Simulation summary

AlMoO3 (#11) | hybrid DFT (HSE06) | computed band gap 3.0 eV
ScPd2Zn10 (Fmmm) | DFT (r2SCAN) | computed band gap 0.0 eV
KBi2ScTiOs2O12 (R3) | hybrid DFT (HSE06) | computed band gap 1.4 eV
CsRbPbSn (#15) | hybrid DFT (HSE06) | computed band gap 0.9 eV
YbVO4 (I41/amd) | r2SCANh | computed band gap 3.2 eV; vs experiment: optical gap 3.79 eV (at an unstated temperature, by optical absorption, on a single crystal)
Fe15GaGe4 (#166) | DFT (r2SCAN) | computed band gap 0.0 eV
KHS (R3m) | DFT (r2SCAN) | computed band gap 3.9 eV
Y4RuCl4 (#15) | hybrid DFT (HSE06) | computed band gap 1.1 eV
BaSr2Fe2O6 (I4/mmm) | hybrid DFT (HSE06) | computed band gap 2.9 eV
CaCdC4N4S4 (#5) | DSH | computed band gap 5.6 eV
alpha-Ce2S3 (#62) | hybrid DFT (HSE06) | computed band gap 1.4 eV; vs experiment: Ce2S3 (γ, I-43d): band gap 1.9 eV (approximate, Ce 4f to 5d transition, red pigment)
Sr2Pd3O5 (#65) | hybrid DFT (HSE06) (remark: doubtful) | computed band gap 0.8 eV